{"formula": "Nb2SeS", "sg": "P-6m2, #187", "xc": "r2SCAN", "bulk modulus [GPa]": 171}
{"formula": "Zr3S2Se2Te2", "sg": "P-3m1", "case": "P-3m1 order with 17% unlike pairs", "xc": "PET-OMAD-S (machine-learned potential)", "remark": "doubtful: it includes the strain energy of another functional's geometry", "energy of formation [eV/atom]": -1.27}
{"formula": "Li2MnBr6", "sg": "P-31m, #162", "xc": "r²SCAN+U+rVV10", "magnetisation [T]": 0.15}
{"formula": "Sc2TiSiC", "sg": "P4/mmm, #123", "case": "on the lattice of Sc2TiGaC", "xc": "r2SCAN", "remark": "doubtful", "lowest optical phonon at the zone centre (negative if imaginary) [cm⁻¹]": 109.1}
{"formula": "LuTaV2O6", "sg": "R3", "xc": "r²SCAN+U", "density [g/cm³]": 7.80, "energy above competing phases [meV/atom]": 37}
{"formula": "LuCuZn2Te4", "sg": "R3m, #160", "xc": "HSE06", "least vertical distance from the electrons' band to the next, near its edge, in HSE06, up to 5 eV [eV]": 1.33, "limited density-of-states mass of the electrons in HSE06 [mₑ]": 1.49}
{"formula": "Y6Pt2Te3Se", "sg": "C2/m, #12", "xc": "r²SCAN+rVV10", "colour CIELAB (L*)": 60, "colour CIELAB (a*)": -2, "colour CIELAB (b*)": -7, "colour CIELAB (C*)": 7}
{"formula": "Au3P11", "sg": "Cm, #8", "xc": "HSE06+SOC", "undoped conductivity over relaxation time (best conducting, 600 K) [×10¹⁸ per Ω m s]": 0.00032, "undoped conductivity over relaxation time (best conducting, 900 K) [×10¹⁸ per Ω m s]": 0.017, "undoped conductivity over relaxation time (second, 600 K) [×10¹⁸ per Ω m s]": 0.00015, "undoped conductivity over relaxation time (second, 900 K) [×10¹⁸ per Ω m s]": 0.0082, "undoped conductivity over relaxation time (third, 600 K) [×10¹⁸ per Ω m s]": 0.00013, "undoped conductivity over relaxation time (third, 900 K) [×10¹⁸ per Ω m s]": 0.0071}
{"formula": "IrRh3", "sg": "Pm-3m, #221", "case": "(111)-oriented surface, 6.6 Å film", "xc": "HSE12s", "work function [eV]": 4.91}
{"formula": "Ca2InN", "sg": "R-3m, #166", "xc": "r2SCAN", "unscreened plasma energy of free electrons [eV]": 3.59, "least unscreened plasma energy over polarisations [eV]": 0.75, "lowest plasmon [eV]": 11.11, "plasmonic quality −ε1/ε2 at 633 nm": 0.97, "sunlight absorbed by an opaque piece [%]": 43}
{"formula": "Sr5Bi3F", "sg": "I4/mcm, #140", "xc": "r²SCAN+rVV10", "remark": "without LO-TO splitting", "top optical phonon [cm-1]": 267}
{"formula": "BaAgAuGa2", "sg": "Imm2", "xc": "r2SCAN", "unscreened plasma energy of free electrons [eV]": 4.40, "least unscreened plasma energy over polarisations [eV]": 4.19, "lowest plasmon [eV]": 10.94, "plasmonic quality −ε1/ε2 at 633 nm": 0.56, "sunlight absorbed by an opaque piece [%]": 38, "daylight through a 10 nm film [%]": 27}
{"formula": "HoHBr2", "sg": "P6_3/mmc, #194", "xc": "Boltzmann equation in r²SCAN+rVV10", "share of the lattice thermal conductivity that is tunnelling between modes at 300 K by the Boltzmann equation in r2SCAN [%]": 0.00, "ratio of the best direction's lattice thermal conductivity to the worst's at 300 K by the Boltzmann equation in r2SCAN": 13.55, "lattice thermal conductivity in r2SCAN with dispersion forces at 300 K in the worst direction [W/(m K)]": 1.04, "mean width of the phonons, as a share of their frequency, in r2SCAN with dispersion forces at 300 K [%]": 0.8, "mean lattice thermal conductivity at 300 K by the Boltzmann equation in r2SCAN [W/(m K)]": 9.70}
{"formula": "Cs2KAu3As2", "sg": "R-3m, #166", "xc": "HSE06", "theoretical least direct gap [eV]": 2.00, "theoretical band gap with spin-orbit coupling [eV]": 1.69, "theoretical least direct gap with spin-orbit coupling [eV]": 1.97}
{"formula": "Mn14CoGe", "sg": "Pm-3m, #221", "xc": "r2SCAN", "gain of a spin spiral over the lowest collinear order [meV per magnetic atom]": 0.0, "twist of the spin spiral [° per nm]": 0, "angle from collinear of the spiral's nearest spins that turn [°]": 0.00, "share of a twist's cost that competing couplings take away [%]": 30}
{"formula": "cubic pyrochlore Y2Ge2O7", "case": "point defect N(O), site 48f at 0.42 0.12 0.12, in the growth that favours it most", "xc": "r²SCAN with HSE06 band edges", "remark": "further charges may be stable", "formation energy with Fermi level in mid gap [eV]": 2.74}
{"formula": "Ba3LaYS6", "sg": "R-3c, #167", "xc": "r²SCAN and r²SCAN+rVV10", "static permittivity": 14.5}
{"formula": "Sr2CrVO6", "sg": "Fm-3m, #225", "xc": "r²SCAN+U", "highest phonon frequency [cm-1]": 794, "mean phonon frequency [cm-1]": 339, "Debye temperature of the mean phonon frequency [K]": 651, "widest phonon gap [cm-1]": 134, "zero point energy [meV/atom]": 63.1, "isochoric specific heat at 298 K [J/(g K)]": 0.523}
{"formula": "Sc2Ir5ZnSi2", "sg": "P4/mbm, #127", "xc": "r2SCAN", "resistivity times mean free path along worst axis [×10⁻¹⁶ Ω m²]": 74.9}
{"formula": "In2S", "sg": "Cmcm", "case": "-3% biaxial strain in the (001) plane", "xc": "r2SCAN", "lowest optical phonon at the zone centre (negative if imaginary) [cm⁻¹]": -55.31}
{"formula": "Sc5Ni4Pd", "sg": "P4/mmm", "xc": "r2SCAN", "unscreened plasma energy of free electrons [eV]": 5.99, "least unscreened plasma energy over polarisations [eV]": 5.52, "lowest plasmon [eV]": 12.74, "plasmonic quality −ε1/ε2 at 633 nm": 0.27, "sunlight absorbed by an opaque piece [%]": 40, "daylight through a 10 nm film [%]": 51}
{"formula": "InAlTe3", "sg": "Cc, #9", "xc": "r2SCAN", "volume [Å³/atom]": 35.1}
{"formula": "TlHgAs3S6", "sg": "P21/c", "xc": "r2SCAN", "distance to the next valence band [eV]": 0.00}
{"formula": "MnSc3S6", "sg": "R3", "case": "S migration by the interstitial mechanism, path: the easiest", "xc": "r²SCAN on a learned potential's paths", "migration barrier [eV]": 0.60}
{"formula": "CeBr4", "sg": "C2/m, #12", "xc": "r²SCAN+rVV10 shifted to the HSE06 gap", "refractive index at long wavelengths": 2.25, "electronic permittivity": 5.06, "refractive index at 589 nm": 3.13, "birefringence at long wavelengths": 0.151, "birefringence at 589 nm": 0.769, "onset of direct absorption at 1 per μm [eV]": 2.09}
{"formula": "NaAsS2", "sg": "C2/c", "case": "(001) surface, 5.5 Å film", "xc": "HSE06", "theoretical smallest direct gap [eV]": 2.055, "measured": "bulk NaAsS2 (P21/c): band gap = 2.23 eV"}
{"formula": "Ag2Ga2Se3S", "sg": "C2, #5", "xc": "HSE06+SOC", "undoped Seebeck coefficient (best conducting, 900 K) [μV/K]": -693, "undoped Seebeck coefficient (second, 900 K) [μV/K]": -672, "undoped Seebeck coefficient (third, 900 K) [μV/K]": -678}
{"formula": "ZrVB2", "sg": "Amm2, #38", "xc": "r2SCAN", "net moment [μB/atom]": 0.00}
{"formula": "Bi2O2(SO3)", "sg": "P1, #1", "case": "hole carriers", "xc": "r²SCAN+SOC", "Seebeck coefficient at 300 K (doping 1e+18 per cm³) [μV/K]": 520, "Seebeck coefficient at 300 K (doping 1e+19 per cm³) [μV/K]": 324, "Seebeck coefficient at 300 K (doping 1e+20 per cm³) [μV/K]": 144, "Seebeck coefficient at 300 K (doping 1e+21 per cm³) [μV/K]": 47}
{"formula": "LiGeSbTe3", "sg": "P3m1, #156", "xc": "r²SCAN+rVV10", "volume [Å³/atom]": 27.6}
{"formula": "Mg6In2N", "sg": "Fm-3m, #225", "xc": "LDA", "lowest optical phonon at the zone centre (negative if imaginary) [cm⁻¹]": 88.86}
{"formula": "C3H4KN3OS3", "sg": "P-1, #2", "xc": "r²SCAN+rVV10", "shear modulus [GPa]": 8.1, "Young's modulus [GPa]": 21.1, "Poisson ratio": 0.31, "density [g/cm³]": 1.91, "hydrostatic bulk modulus [GPa]": 16.6, "universal anisotropy index": 4.1}